DFT results

barium manganese fluoride (BaMnF4) (Cmc21) by BLYP -> local spin moment on Mn 4.12 μB [expt.: ordered moment 4.8 μB (for Mn, neutron diffraction)]
hexagonal Mn5Si3 (P63/mcm) by DFT (PBEsol) -> local spin moment on Mn 1.75 μB [expt.: ordered moment 2.3 μB (for Mn, the largest of the sites' moments)]